Computed values

| crystal | space group | system | theory | remark | average volume per atom [Å³/atom] | observed |
|---|---|---|---|---|---|---|
| monoclinic HB₃O₅ | P2₁/c | - | DFT-r2SCAN | - | 11.4 | - |
| tetragonal MoCrBH | P4/mbm | no spin | DFT-r2SCAN | - | 8.6 | - |
| Heusler ScPd₂Al | Fm-3m | - | PET-OMAD-S (machine-learned potential) | - | 15.7 | - |
| LiAlTe2 | I-42d | - | HSEsol | - | 29.2 | - |
| trigonal Ca₁₈B₇N₇F₃₆ | P3 | - | DFT-r2SCAN | - | 13.0 | - |
| orthorhombic PbCuScS₃ | Cmcm | - | r2SCAN+rVV10 | - | 19.6 | - |
| B2 CsF | - | - | r2SCAN+rVV10 | - | 23.3 | CsF (Fm-3m): volume 27.11 Å³/atom (diffraction) |
| InAl2NAs2 | I-4m2 | - | DFT-PBE | - | 19.7 | - |
| diamond cubic Si | Fd-3m | - | WC | - | 20.4 | volume 20.02 Å³/atom (298 K, diffraction) |
| orthorhombic LiFeNbO₄ | Imma | -2.4% uniaxial strain along [100] | DFT (LDA) | - | 10.6 | - |
| rock-salt KCl | - | at 4 GPa | PET-OMAD-S (machine-learned potential) | - | 26.1 | KCl (Fm-3m) at ambient pressure: volume 31.08 Å³/atom (298 K, diffraction) |
| K2NiP | P-6m2 | - | DFT-r2SCAN | - | 28.2 | - |
| GaAlPSe | R3m | - | optB86b-vdW | - | 22.7 | - |
| tetragonal Pb₂SnSe₂Te | I4/mmm | - | DFT-r2SCAN | - | 30.4 | - |
| orthorhombic TlSnPTe | Cmc2₁ | - | r2SCAN+rVV10 | - | 30.4 | - |
| Ti3Nb4Co6 | R-3m | - | DFT-PBE | - | 13.9 | - |
| hexagonal BaCu₃Au₂ | P6/mmm | - | DFT-r2SCAN | - | 19.1 | - |
| rhombohedral Ti₂MoP₂H₂ | R-3m | - | DFT-r2SCAN | - | 11.5 | - |
| hexagonal Sc₆Be₁₆Si₇ | P-6 | - | DFT-r2SCAN | - | 12.7 | - |
| Cu2O | Pn-3m | at 12 GPa | DFT-PBEsol | - | 11.7 | Cu2O (Pn-3m) at ambient pressure: volume 12.97 Å³/atom (diffraction) |
| cubic LiHfRh₂ | Fm-3m | - | DFT-r2SCAN | - | 14.8 | - |
| monoclinic Cu₂Cd₃Sn₃O₈ | C2 | - | SevenNet-0+D3(BJ) (machine-learned potential) | doubtful: it relaxed to a cell whose proportions differ from the given one's by over 8% | 14.9 | - |
| hexagonal YbCu₅ | P6/mmm | - | DFT-r2SCAN | - | 14.5 | volume 14.83 Å³/atom (diffraction) |
| cubic NaSbF₆ | Fm-3m | at 5 GPa | PET-OMat-S (machine-learned potential) | - | 16.5 | NaSbF6 (Fm-3m) at ambient pressure: volume 17.13 Å³/atom (diffraction) |
| LiAlSiS4 | I-4 | - | r2SCANh | - | 21.2 | - |
| hexagonal Au₂CuIn | P-6m2 | - | PET-OMAD-S (machine-learned potential) | - | 17.0 | - |
| In2SiF6 | Fm-3m | - | DFT-r2SCAN | - | 16.7 | - |
| tetragonal LuTe₄ | P4/nmm | - | r2SCAN+rVV10 | - | 30.2 | - |
| beta-LiAl | Fd-3m | - | DFT-r2SCAN | - | 16.0 | - |
| Y4Ir7Ga6 | Im-3m | no spin | DFT-r2SCAN | - | 17.2 | - |
| body-centered cubic Na | - | - | DFT (LDA) | - | 32.9 | volume 37.98 Å³/atom (78 K, diffraction) |
| hexagonal Zr₃Sn | P6₃/mmc | - | DFT-r2SCAN | - | 22.3 | Zr3Sn (Pm-3n): volume 22.31 Å³/atom (diffraction) |